silver tin selenide (AgSn2Se3) (Immm, orthorhombic), under biaxial strain of -1% in the (001) plane
functional: r2SCAN
cell parameter a: 4.093 Å
cell length b: 5.698 Å
lattice parameter c: 12.46 Å
mass per unit volume: 6.655 g cm⁻³
mean NN distance: 2.849 Å
shortest bond length from Sn to its first coordination sphere: 2.849 Å

Sc3MgCu2 (P4/mmm)
functional: r2SCAN
(1/ρ)(dρ/dT) at 300 K: 0.35 % per K
volume resistivity at 77 K: 8.1 μΩ·cm
8 nm wire resistivity at 300 K along the best of three axes: 47 μΩ·cm
current-weighted MFP at 300 K: 4.2 nm
Drude relaxation time at 300 K: 7.2 fs
electronic heat conductivity λe at 300 K by the Wiedemann–Franz–Lorenz law: 19 W/m·K

Sr2TaO4 (I4/mmm), at 2 GPa
functional: HSE12
lowest zone-center optical phonon frequency (negative if imaginary): 94.94 cm-1

NiIr intermetallic (I41/amd, tetragonal)
functional: r2SCAN
N(EF) including spin-orbit coupling: 1.09 per eV per atom
spin-orbit-corrected cohesive energy E_coh: 5.51 eV per atom

Ta3O6N (Cm), holes
functional: HSE06 + SOC
thermoelectric power at 900 K and a carrier density of 1e+18 cm⁻³: 741 μV/K
thermoelectric power at 900 K and a carrier density of 1e+19 cm⁻³: 542 μV/K
thermoelectric power at 900 K and a carrier density of 1e+20 cm⁻³: 344 μV/K
thermoelectric power at 900 K and a carrier density of 1e+21 cm⁻³: 145 μV/K

AgSeO4 (C2/c, monoclinic)
functional: r2SCAN
Se–O nearest-neighbor distance: 1.66 Å
Ag–O nearest-neighbor distance: 2.14 Å

samarium silver sulfide (SmAgS2) (P43212, tetragonal)
functional: r2SCAN
B/G ratio: 2.42
longitudinal speed of sound: 3.82 km/s
shear wave velocity: 1.97 km/s
mean sound velocity vm: 2.21 km/s
Debye temp.: 228 K
theoretical minimum κL: 0.52 W/m·K

yttrium gallium tin nitride (Y4GaSnN) (Cmcm, orthorhombic)
functional: r2SCAN
Y 4d orbital occupancy per atom: 1.8
mean energy of the filled yttrium 4d states measured from the Fermi level: -2.42 eV
Ga 4s orbital occupancy per atom: 1.2
mean energy of the filled gallium 4s states measured from the Fermi level: -6.14 eV
Ga 4p orbital occupancy per atom: 2.7
mean energy of the filled gallium 4p states measured from the Fermi level: -1.39 eV

calcium lanthanum ruthenium oxide (Ca2LaRuO6) (Pc, monoclinic)
functional: r2SCAN+rVV10
maximum magnetic moment on an individual atom: 1.59 μ_B
magnetic polarization J: 0.00 T
magnetic energy difference ΔE = E_other − EFM (lowest-energy other order): -16 meV per magnetic atom

KTiO(AsO4) (potassium titanyl arsenate) (Pna21, orthorhombic)
functional: HSE06+D3
calculated minimum direct band gap: 4.96 eV
experimental value: optical gap = 3.29 eV (along a, polarized transmission)

lanthanum gold fluoride (LaAu3F12) (R-3c, rhombohedral)
functional: r2SCAN
CBM effective mass: 8.80 m0

lanthanum iridium gallium silicide (LaIr2GaSi) (P4/nmm, tetragonal), (001) surface, outermost layer Si, subsurface 2 Ir and, on the other side, outermost layer La, subsurface Ir
functional: r2SCAN
average surface formation energy: 1.55 J/m²
average tensile surface stress (τ11 + τ22)/2: 1.6 N/m

yttrium scandium aluminum nitride (YScAl2N4) (C2/m, monoclinic)
functional: HSE12s
calculated direct band gap: 2.981 eV

Ba5PdAu (C2/c)
functional: r2SCAN
Ba 5p orbital occupancy per atom: 6.0
mean energy of the filled barium 5p states measured from the Fermi level: -14.62 eV
Pd 4d orbital occupancy per atom: 9.7
mean energy of the filled palladium 4d states measured from the Fermi level: -3.13 eV
Au 5d orbital occupancy per atom: 9.8
mean energy of the filled gold 5d states measured from the Fermi level: -4.66 eV

GaAgSeS (Cc, monoclinic)
functional: Boltzmann equation in r2SCAN
proportion of κL due to wave-like phonon tunnelling at 300 K (Boltzmann equation, r2SCAN): 15.62 %
κL anisotropy (max/min) at 300 K from the r²SCAN phonon BTE: 1.18
smallest eigenvalue of the κL tensor at 300 K (r2SCAN-BTE): 0.69 W/m·K
mean relative phonon linewidth at 300 K (BTE, r2SCAN): 4.19 %
orientation-averaged phonon thermal conductivity at 300 K from r²SCAN Boltzmann transport calculations: 0.73 W/m·K

HfZrON glass (34.7 at.% Hf, 3.4 at.% Zr, 33.4 at.% O and 28.5 at.% N)
functional: r2SCAN+rVV10
remark: a learned potential made the glass; this method failed its lab check; its conductivities tend to be low
thermal conductivity (Allen-Feldman, 100 K): 0.417 W/m·K
thermal conductivity (Allen-Feldman, 150 K): 0.563 W/m·K
thermal conductivity (Allen-Feldman, 200 K): 0.677 W/m·K
thermal conductivity (Allen-Feldman, 250 K): 0.762 W/m·K
thermal conductivity (Allen-Feldman, 400 K): 0.901 W/m·K
thermal conductivity (Allen-Feldman, 500 K): 0.944 W/m·K

barium gallium oxide (BaGa4O7) (Pmn21, orthorhombic), native O interstitial, defect formation energy minimized over growth conditions
functional: r2SCAN with HSE06 band edges
remark: further charges may be stable
defect formation enthalpy with the Fermi energy at midgap: 2.58 eV

indium aluminum telluride (InAlTe3) (R3m, rhombohedral), two-dimensional (2D) nanosheet, 1-layer
functional: optB88-vdW
energy of cleavage: 0.36 J/m²

ordered CdTe0.5S0.5 (102) surface (I-42d, tetragonal), outermost layer Cd, subsurface Cd2Te2S2, from the bulk band edges
functional: r2SCAN+rVV10
surface electron affinity (EA): 4.60 eV

BaTeSe3 (100) surface (Pnma, orthorhombic), outermost layer Te, subsurface 3 Se
functional: r2SCAN+rVV10
specific surface energy: 0.37 J/m²

TiCoIrSn intermetallic (F-43m, cubic)
functional: r2SCAN
E_hull: 1 meV atom⁻¹
atomization energy per atom: 5.49 eV per atom
mass per unit volume: 11.41 g cm⁻³
formation energy per atom including spin-orbit coupling: -0.534 eV per atom

barium copper gallium fluoride (Ba2Cu2GaF12) (P-1, triclinic)
functional: r2SCAN
electron effective mass along the a axis: 11 m0

RuIr3 intermetallic (Pm-3m, cubic)
functional: r2SCAN
Poisson's ratio (Voigt–Reuss–Hill average): 0.228
polycrystalline longitudinal sound velocity: 5.916 km/s
isotropic aggregate VS: 3.513 km/s
θD from the mean sound velocity: 479.4 K

TaAgAl2 intermetallic (P4/mmm, tetragonal)
functional: r2SCAN
Ag–Al nearest-neighbor distance: 2.80 Å
Ta–Al nearest-neighbor distance: 2.80 Å